r2SCAN+rVV10 predicts that rhombohedral GeSbTe$_3$ (No. 148) has a volume of 32.7 Å^3/atom. r2SCAN + SOC predicts that free carriers (electrons) in tetragonal HgAu$_2$F$_8$ (No. 124) has a Seebeck coefficient (1e+18 cm⁻³ doping, 300 K) of -537 μV K⁻¹, a Seebeck coefficient (1e+19 cm⁻³ doping, 300 K) of -340 μV K⁻¹ and a Seebeck coefficient (1e+20 cm⁻³ doping, 300 K) of -157 μV K⁻¹. HSE06 gives a (110) slab of tetragonal Hf$_2$RuZn (No. 123) (6.8-Å-thick slab) a calculated VBM–CBM gap of 0.00 eV. PBEsol gives hexagonal AgTaCu$_2$ (No. 187) a ΔH$_f$ of 0.19 eV atom⁻¹. r2SCAN predicts that tetragonal Pt$_{12}$In$_3$Bi (No. 123) has a maximum ρλ over the transport axes of 47.8 ×10⁻¹⁶ Ω m². Experimentally, unstrained AuSn (P63/mmc) has a volume of 22.35 Å³/atom (diffraction). SOGGA gives yuanjiangite (AuSn) (+0.5% strain applied along the [11-20] axis) (remark: doubtful: the k-mesh, or the interpolation on it, may be too coarse) a volume of 22.2 Å^3/atom. r2SCAN predicts that orthorhombic K$_2$CdSn (No. 63) has a √⟨u²⟩ per Cartesian component for K at 298 K of 0.192 Å, a √⟨u²⟩ per Cartesian component for Cd at 298 K of 0.168 Å and a √⟨u²⟩ per Cartesian component for Sn at 298 K of 0.154 Å. r2SCAN+U gives Rb2NpCl8 (C2/m) an energy above the convex hull of 30 meV/atom and a density of 2.44 g/cc. r2SCAN gives tetragonal La$_3$AgZn$_2$ (No. 123) an Im ε$_{inter}$ at ħω = 3 eV of 8.0 and an Im ε$_{inter}$ at ħω = 5 eV of 6.6. Boltzmann equation in r2SCAN+rVV10 gives trigonal MnHfI$_6$ (No. 163) (temperature: 300) a ⟨Γ/ω⟩ (phonon BTE, r2SCAN, 300 K) of 4.34 % and an off-diagonal share of the lattice thermal conductivity at 300 K from r2SCAN Boltzmann transport of 12.96 %. In the lab, Ni3Bi2Se2 (C2/m) shows a density of 9.21 g/cm³ (Bi2Ni3S2 type (parkerite), single crystal, X-ray density, X-ray diffraction). r2SCAN predicts that parkerite-type Ni$_3$Bi$_2$Se$_2$ has a shear modulus of elasticity of 16.6 GPa, a tensile modulus of 46.0 GPa, a ν of 0.38, a density of 9.15 g/cc, a bulk modulus of elasticity of 64.5 GPa and a universal anisotropy index A^U of 4.1. r2SCAN predicts that orthorhombic MgSe$_2$O$_5$ (No. 60) has a √⟨u²⟩ per Cartesian component for Mg at 298 K of 0.086 Å, a √⟨u²⟩ per Cartesian component for Se at 298 K of 0.083 Å and a √⟨u²⟩ per Cartesian component for O at 298 K of 0.106 Å. HSE06 predicts that monoclinic TlPuTiCl$_6$ (No. 15) has a calculated minimum vertical gap between the valence and conduction bands of 1.66 eV. r2SCAN+rVV10 predicts that tetragonal CaAl$_2$Te$_4$ (No. 125) has a splitting of the top two valence bands of 0.04 eV. r2SCAN with HSE06 band edges predicts that Ge on Be's site in BeCdGe2P4 (I-4) (in the growth that favours it most) (remark: further charges may be stable) has a defect formation energy of the +2 charge state for E$_F$ at the valence band edge of -0.89 eV, a defect formation energy of the +1 charge state for E$_F$ at the valence band edge of 0.06 eV and a defect formation energy of the 0 charge state for E$_F$ at the valence band edge of 1.34 eV. r2SCAN + SOC gives alpha-TiNI (remark: The undoped crystal's own electrons and holes change the coefficient by 10 μV/K or more up to 10¹⁹ per cm³ at 300 K, up to 10²⁰ at 600 K and up to 10²⁰ at 900 K, and the second set's often at heavier doping and lower temperature too. Those values, of which some even have their sign reversed, hang on the gap, and on giving electrons and holes the same relaxation time. r2SCAN usually makes a gap too narrow. HSE06 gives these bands a gap of 0.47 eV) an intrinsic electrical conductivity in the a direction divided by the relaxation time at 300 K of 1.4 ×10¹⁸ per Ω m s, an intrinsic electrical conductivity in the a direction divided by the relaxation time at 600 K of 4.6 ×10¹⁸ per Ω m s, an intrinsic electrical conductivity in the a direction divided by the relaxation time at 900 K of 9.8 ×10¹⁸ per Ω m s, an intrinsic b-axis conductivity normalised by the relaxation time τ at 300 K of 1.7 ×10¹⁸ per Ω m s, an intrinsic b-axis conductivity normalised by the relaxation time τ at 600 K of 3.7 ×10¹⁸ per Ω m s and an intrinsic b-axis conductivity normalised by the relaxation time τ at 900 K of 6.1 ×10¹⁸ per Ω m s.